First-principles data

| Formula | Space group | Case | Functional | Remark | Result | lab value |
|---|---|---|---|---|---|---|
| FeCo$_6$Si$_3$ (iron cobalt silicide) | #11 | - | r2SCAN meta-GGA | - | main component V$_{zz}$ of the EFG tensor at Fe 2.70 ×10²¹ V/m²; EFG asymmetry (Fe) 0.11 | - |
| intermetallic Fe$_7$Ni | #229 | - | r2SCAN meta-GGA | metallic, and in good metals electrons carry most of the heat | κ$_e$ at 300 K (Wiedemann–Franz, PBEsol) 86 W m⁻¹ K⁻¹; K/μ 2.13; longitudinal sound velocity 6.24 km/s; transverse elastic wave velocity v$_t$ 3.36 km/s; v$_m$ 3.75 km/s; Debye temperature (Θ$_D$) 493 K; minimum lattice thermal conductivity κ$_{min}$ 1.4 W m⁻¹ K⁻¹ | - |
| Rh2SbTe2 | P63/mmc | - | r2SCAN+rVV10 | - | mean Bader basin volume V$_{Bader}$ of Rh 17.8 Å3; mean Bader basin volume V$_{Bader}$ of Sb 19.8 Å3; mean Bader basin volume V$_{Bader}$ of Te 27.5 Å3 | - |
| famatinite-type In$_3$GaAs$_4$ | - | - | SOGGA11 | doubtful: the gap is so narrow that the bands may be crossed or inverted | theoretical minimum direct band gap 0.096 eV | In3GaAs4 (alloy, F-43m): band gap = 0.57 eV (13 K, photoluminescence) |
| intermetallic CoPt$_8$ | #139 | +1.5% biaxial strain in the (001) plane | r2SCAN meta-GGA | - | softest optical mode frequency at q = 0 (negative if unstable) 78.21 cm-1 | - |
| Na$_2$LiLu$_3$Rh$_3$Sb$_3$ | #44 | - | DFT (PBEsol) | - | volume per atom 18.0 A^3/atom | - |
| K3Ni2O4 | Cmcm | - | r2SCAN+U | - | formation energy -1.33 eV per atom | - |
| BaTiO$_3$ (barium titanium oxide) | #20 | - | r2SCAN meta-GGA | - | energy offset between the first and second valence bands 0.00 eV | - |
| Ba$_2$Ca(BO$_3$)$_2$ | #12 | - | r2SCAN meta-GGA | - | elastic constant C$_{44}$ 19.7 GPa; elastic constant C$_{55}$ 32.2 GPa; elastic constant C$_{66}$ 47.9 GPa; elastic constant C$_{15}$ 24.9 GPa; elastic constant C$_{25}$ -0.5 GPa; elastic constant C$_{35}$ 0.1 GPa | - |
| HfNCl/MgAl$_2$S$_4$ vdW heterojunction | - | - | HSE06 with r2SCAN's spin-orbit shift | - | theoretical energy gap of the bottom layer 3.02 eV; theoretical energy gap of the top layer 3.37 eV | - |
| HfO$_2$(010) [Pbca] on MgTiO$_3$(01$\bar{1}$2) [R$\bar{3}$] | - | - | r2SCAN+rVV10 | - | work of separation W$_{sep}$ 2.83 J m⁻²; shortest interatomic distance across the interface 1.79 Å; interface dipole potential 1.67 eV | - |
| Ba$_2$SrAg$_3$O$_6$ (barium strontium silver oxide) | #123 | - | r2SCAN meta-GGA | - | mean Bader basin volume V$_{Bader}$ of Ag 19.8 Å3; mean Bader basin volume V$_{Bader}$ of Ba 25.4 Å3; mean Bader basin volume V$_{Bader}$ of Sr 15.6 Å3; mean Bader basin volume V$_{Bader}$ of O 13.5 Å3 | - |
| intermetallic Ba$_2$IrAu$_3$Sn$_4$ | #115 | - | r2SCAN meta-GGA | - | absorption cross section per unit volume of a small sphere in water from 400 to 700 nm 23 μm²/μm³; absorption cross section per unit volume of a small sphere in water from 700 to 1350 nm 5.7 μm²/μm³ | - |
| K$_2$Cd(SeO$_3$)$_2$ | #166 | conduction-band electrons | r2SCAN with spin–orbit coupling | - | largest ratio of power factor to scattering time at 300 K with a thermopower of at least 100 μV/K in magnitude 3.5 ×10¹⁰ W/(m K² s) | - |
| intermetallic NiGa$_2$ | #139 | - | r2SCAN meta-GGA | - | density of states at the Fermi level 0.36 per eV per atom | - |
| Ti$_2$MnNiPt$_2$Al$_2$ | #115 | - | r2SCAN meta-GGA | - | bulk modulus B$_0$ 201 GPa | - |
| Sr$_7$H$_{12}$Br$_2$ | #174 | - | r2SCAN meta-GGA | - | F$_{vib}$(50 K) 95 meV/atom; F$_{vib}$(100 K) 92 meV/atom; F$_{vib}$(200 K) 81 meV/atom; F$_{vib}$(298 K) 63 meV/atom; F$_{vib}$(600 K) -19 meV/atom; F$_{vib}$(1000 K) -179 meV/atom | - |
| Hf$_4$GaGeC$_2$ | #187 | - | LAK | - | electronic density of states near the Fermi level (within about 0.2 eV) 0.317 states/eV per atom | - |
| cubic ZnSe | - | - | DFT-LDA | - | theoretical energy band gap 1.26 eV | band gap = 2.7 eV (bulk) |
| (H$_3$O)Sc(H$_5$O$_2$)F$_5$·2H$_2$O | #7 | - | r2SCAN+rVV10 | - | c-axis hole effective mass 5.8 m₀; hole effective mass perpendicular to the bc plane 21 m₀; hole mass along the b-axis 39 m₀ | - |
| HfZrC | C2/m | (201) surface | r2SCAN meta-GGA | - | γ$_{surf}$ 1.98 J m⁻² | - |
| K$_2$MnSe$_2$ (potassium manganese selenide) | #72 | - | r2SCAN meta-GGA | - | average spin moment per Mn atom including induced moments 4.85 Bohr magnetons | - |
| C17H17N3OS | P-1 | - | r2SCAN+rVV10 | - | effective mass of holes at an angle of 17° to [1$\bar{1}$0] 4.8 m₀; hole mass 22° off the bc-plane normal 18 m₀; hole effective mass at 10° from the normal to the ab plane 21 m₀ | - |
| Na$_3$H$_5$Se$_4$O$_{16}$ | #2 | - | r2SCAN shifted to the HSE06 gap | - | n(589 nm) at 49° from the a axis 1.60; n(589 nm) at 41° from the a axis 1.62; n at 589 nm along the indicatrix axis 53° from the crystallographic c axis 1.65 | - |